First-principles data

PbGe4O9 [C2], +1.2% uniaxial strain along [100]; GW (G0W0 from r2SCAN); calculated smallest direct gap: 5.514 eV
S2Sn [#14], (100) biaxial strain, ε = -2%; HSE06+D3; calculated smallest direct gap: 3.062 eV; energy relative to the unstrained cell: 2.792 meV/atom; mean in-plane stress, positive in tension: -0.722 GPa [measured: unstrained S2Sn (CdI2 type (C6), P-3m1): smallest direct gap = 2.88 eV (direct transition, optical absorption)]
Al2Ga2N5Sc [#44]; mTASK; calculated smallest direct gap: 4.025 eV
(100) AgBiCl6Rb2 surface [#87], film thickness 14.6 Å; r2SCAN+D3(BJ)-ATM; calculated smallest direct gap: 2.511 eV
HgZn4Te5 [R3m], +2% uniaxial strain along [0001], other dimensions held; HSE06; calculated smallest direct gap: 1.147 eV
Hf3PbO8 [Immm], -3% biaxial strain in the (001) plane; HSE12; calculated smallest direct gap: 4.019 eV
(11-20) Br6GeScTl surface [#149], film thickness 3.5 Å; PBEsol; calculated smallest direct gap: 2.733 eV
Mg2O8Si2Sn [#12]; HSE06; calculated smallest direct gap: 5.842 eV; hole mass (harmonic mean over directions): 2.757 m_e
post-perovskite CaO3Sn, uniaxially strained by +2% along [100]; QSGW; calculated smallest direct gap: 5.425 eV
orthorhombic Sb2Se3 [#62], -3% biaxial strain in (010), no Poisson relaxation; GW (G0W0 from HSE06); calculated smallest direct gap: 1.383 eV [measured: unstrained Sb2Se3 (orthorhombic, Pnma): smallest direct gap = 1.17 eV (298 K)]
orthorhombic BaSi2 [#62], (010) biaxial strain, ε = +0.8%; SG4; calculated smallest direct gap: 0.741 eV [measured: BaSi2 (Pnma): smallest direct gap = 1.39 eV (film, 500 nm, 295 K, direct absorption edge from photocurrent spectrum)]
Pd3Ta2S8 [P-3m1]; TASK; calculated smallest direct gap: 1.704 eV
KTlO [C2/m], +1.6% uniaxial strain along [100]; HSE06; calculated smallest direct gap: 2.563 eV
Ba6O8Sn [#225]; PBEsol; calculated smallest direct gap: 1.515 eV
Sb4TeSe3I4 [P3m1]; HSE06+D3; calculated smallest direct gap: 1.632 eV; hole mass (harmonic mean over directions): 0.620 m_e
Al2CaO4 [#11], (001) biaxial strain, ε = +1.6%; HSE06; calculated smallest direct gap: 6.905 eV; energy relative to the unstrained cell: 6.570 meV/atom; mean in-plane stress, positive in tension: 6.229 GPa
NaAg2VS3Se [Cm]; HSE06; calculated smallest direct gap: 1.765 eV; hole mass (harmonic mean over directions): 0.726 m_e
CuSc3Se7Sn [#173]; HSE06; calculated smallest direct gap: 1.718 eV
LiH3NBr [P21]; r2SCAN; calculated smallest direct gap: 5.082 eV
S3Sb2 [#167], 0.5 GPa; HSE06; calculated smallest direct gap: 1.771 eV; median energy of the optical transitions: 4.646 eV [measured: S3Sb2 (Pnma) at ambient pressure: smallest direct gap = 1.72 eV (single crystal, optical absorption)]
Hg3MgSe2Te2 [#35]; r2SCAN; calculated smallest direct gap: 0.252 eV
Au2KRbSSe [#38], (001) biaxial strain, ε = +0.5%; r2SCAN; calculated smallest direct gap: 2.491 eV
ferroelectric LiNbO3 [R3c], +1% biaxial strain in the (11-20) plane; evGW@r2SCAN; calculated smallest direct gap: 5.966 eV [measured: unstrained LiNbO3 (R3c): smallest direct gap = 3.9 eV (single crystal, 298 K, direct transition)]
La2LuScO6 [P21/c]; WC; calculated smallest direct gap: 3.966 eV